palladium ditelluride (P-3m1) by DFT (r2SCAN) -> intrinsic resistivity at 300 K 23.0 uOhm cm; vs experiment: resistivity 60 μΩ cm (CdI2 type, ceramic, 300 K, electrical resistivity)
Pd3Sr2P3 (Immm) by DFT (r2SCAN) -> intrinsic resistivity at 300 K 47.0 uOhm cm